[r2SCAN+rVV10] tetragonal Ce2NiBi4 intermetallic (#115): DOS(EF) (with SOC) = 0.53 per eV per atom
[PBEsol] hexagonal RbICl2 (rubidium dichloroiodate) (#194): average volume per atom = 45.8 Å³/atom
[r2SCAN] monoclinic Ag2Mg3Cl8 (silver magnesium chloride) (#12): m*_DOS (electrons) = 0.40 m₀, 300 K effective density of conduction-band states NC = 6.4e+18 cm^-3, energy difference between the first and second conduction bands = 1.36 eV, hole effective mass = 2.7 m₀, hole density-of-states effective mass = 5.2 m₀, effective density of states for holes at T = 300 K = 3e+20 cm^-3
[r2SCAN] tetragonal AgZn2GaS4 (silver zinc gallium sulfide) (#121), (1 0 1) slab, terminated by half a layer of Ag over S: surface relaxation Δz of the outer Ag atoms (relative to the slab center, outward positive) = -0.73 Å
[r2SCAN] orthorhombic Hf2Co2Ni intermetallic (#71): net spin moment = 0.00 μB/atom
[MACE-MPA-0 (machine-learned potential)] tetragonal Sc2Ni9Ga intermetallic (#123): bulk elastic modulus = 157 GPa
[r2SCAN] triclinic Ba2TaO5 (barium tantalum oxide) (#1): mass per unit volume = 6.69 g/cm³, ΔE vs. competing phases = 50 meV per atom, cohesive energy (E_coh) = 6.29 eV atom⁻¹
[r2SCAN] GdZnGe (P63/mmc): net spin moment = 0.00 μB/atom
[r2SCAN] tetragonal La2Co4GaGe3 (lanthanum cobalt gallium germanide) (#115): formation energy from the elements = -0.44 eV atom⁻¹
[PBEsol] SmPt2Zn2 (P4/mmm): mass per unit volume = 11.94 g/cm³, average nearest-neighbor distance = 2.661 Å, lattice parameter a = 4.076 Å, unit cell dimension c = 5.620 Å, avg. NN distance at the Sm site (16 neighbors) = 3.317 Å
[r2SCAN with HSE06 band edges] monoclinic YSeF (yttrium selenide fluoride) (#11), point defect V_Se, site multiplicity 2, Wyckoff letter e, coordinates 0.16 0.25 0.99 (remark: further charges may be stable): emission FWHM at 300 K for hole capture in charge state +1 = 0.49 eV
[r2SCAN] Ni2PdSe4 (Fd-3m): plasma energy = 3.31 eV, RMS Fermi velocity = 4.08 ×10⁵ m/s, resistivity–mean free path product (ρλ) = 20.0 ×10⁻¹⁶ Ω m², spin polarization of the current = 23 %
[r2SCAN] monoclinic PdCu3Al2 intermetallic (#12): N(EF) = 0.30 per eV per atom
[r2SCAN] alpha-Si3N4 (P31c): G = 145 GPa, Young modulus = 362 GPa, Poisson's ratio (μ) = 0.25, mass per unit volume = 3.19 g/cm³, hydrostatic bulk modulus = 240 GPa, universal anisotropy index A^U = 0.08; vs expt.: Young's modulus = 320 GPa (α, ceramic), Poisson's ratio = 0.24 (α, hexagonal, ceramic), density = 3.2 g/cm³ (α, 300 K), bulk modulus = 248 GPa (α, polycrystal); Si3N4 (phase not stated): shear modulus = 123 GPa
[r2SCAN] hexagonal Th6TcIn2 intermetallic (#189): unsigned quadrupole coupling constant (QCC) of In = 245 MHz, max. NQR freq. (In) = 40.9 MHz
[r2SCAN] BaCrO4 (Pnma): average volume per atom = 15.4 Å³/atom; vs expt.: volume = 15.38 Å³/atom (diffraction)
[r2SCAN] tetragonal InGe2NbO8 (#119): principal EFG component Vzz at the In site = 13.4 ×10²¹ V/m², In-site field-gradient asymmetry parameter = 0.00, unsigned quadrupole coupling constant (QCC) of In = 250 MHz, max. NQR freq. (In) = 41.7 MHz, principal EFG component Vzz at the Nb site = 5.03 ×10²¹ V/m², Nb-site field-gradient asymmetry parameter = 0.00
[r2SCAN] trigonal LaScNi2Sn2 intermetallic (#164), [11-20], [0001] shear strain component = +1.5%: density of electronic states g(E) within roughly 0.2 eV on either side of the Fermi level = 0.429 states/eV per atom, strain energy = 0.700 meV per atom, σ_shear = 0.716 GPa
[r2SCAN] Nb6Ni7 (R-3m): mean Nb Bader volume = 14.9 Å³, mean Ni Bader volume = 12.7 Å³
[r2SCAN] monoclinic KSrPuO4 (potassium strontium plutonium oxide) (#8): Pu–O nearest-neighbor distance = 1.97 Å, Sr–O nearest-neighbor distance = 2.45 Å, K–O nearest-neighbor distance = 2.52 Å
[LDA] stannite-type copper zinc tin selenide, point defect Re_Cu, on 1 of 8 sublattice sites (remark: doubtful): total magnetization of the cell = 0.220 Bohr magnetons, highest spin magnetic moment among all atomic sites = 0.092 Bohr magnetons
[r2SCAN] tetragonal FeCo2 intermetallic (#139): average volume per atom = 11.2 Å³/atom
[r2SCAN with hybrid band edges] a-Ta0.8Mg0.2O1.34N0.57/GaN interface (remark: a learned potential made the glass): hole barrier from GaN into Ta0.8Mg0.2O1.34N0.57 = 0.063 eV
[r2SCAN] tetragonal FeNi12Si3 (iron nickel silicide) (#123): occupation n_3d per Fe atom = 6.5, band center ε_3d − EF of occupied Fe states = -3.82 eV, occupation n_3d per Ni atom = 8.8, band center ε_3d − EF of occupied Ni states = -2.29 eV, occupation n_3p per Si atom = 3.0, band center ε_3p − EF of occupied Si states = -5.14 eV